{"formula": "Hg₃Sr₃Sb₄", "sg": "No. 11", "xc": "r2SCAN", "average volume per atom [Å³/atom]": 32.4}
{"formula": "Hf5O2N5", "sg": "C2/m", "xc": "r2SCAN", "average volume per atom [Å³/atom]": 11.6}
{"formula": "Cd₃Mg₄O₇", "sg": "No. 139", "xc": "r2SCAN", "average volume per atom [Å³/atom]": 11.2}
{"formula": "Hg3ZnS2Te2", "sg": "Pmm2", "case": "+2.4% biaxial strain in the (001) plane", "xc": "PET-OMat-S+D3(BJ) (machine-learned potential)", "average volume per atom [Å³/atom]": 28.8}
{"formula": "Ce₂BaSe₃", "sg": "No. 164", "xc": "r2SCAN+rVV10", "average volume per atom [Å³/atom]": 29.6}
{"formula": "Bi₂Cd", "sg": "No. 139", "xc": "r2SCAN+rVV10", "average volume per atom [Å³/atom]": 31.2}
{"formula": "Co₆Mo₇", "sg": "No. 166", "case": "uniaxially strained by +3% along [11̄00]", "xc": "EAM (force field)", "average volume per atom [Å³/atom]": 14.3}
{"formula": "EuK₃Sb₂O₆", "sg": "No. 164", "xc": "r2SCAN", "average volume per atom [Å³/atom]": 19.2}
{"formula": "ordered Ta₀.₅Nb₀.₅N", "sg": "No. 6", "case": "ordered Pm structure with 33% unlike-atom pairs", "xc": "PBEsol", "average volume per atom [Å³/atom]": 11.2}
{"formula": "Ru", "xc": "HSE06", "average volume per atom [Å³/atom]": 13.2, "expt.": "volume = 13.55 Å³/atom (diffraction)"}
{"formula": "Sr2Sc5In3O2", "sg": "I4/mmm", "xc": "r2SCAN", "average volume per atom [Å³/atom]": 22.4}
{"formula": "CoFeVTi", "sg": "No. 216", "xc": "MACE-MPA-0 (machine-learned potential)", "average volume per atom [Å³/atom]": 12.5}
{"formula": "SnAlCuS₄", "sg": "No. 74", "xc": "r2SCAN", "average volume per atom [Å³/atom]": 19.0}
{"formula": "ordered Cu₅Al₀.₅In₀.₅", "sg": "No. 189", "case": "(1+1) SL", "xc": "r2SCAN", "average volume per atom [Å³/atom]": 12.5}
{"formula": "Sn₂InAuNi₈", "sg": "No. 156", "xc": "PBEsol", "average volume per atom [Å³/atom]": 13.3}
{"formula": "Pt2SnO6", "sg": "P2/m", "xc": "HSE06", "average volume per atom [Å³/atom]": 17.2}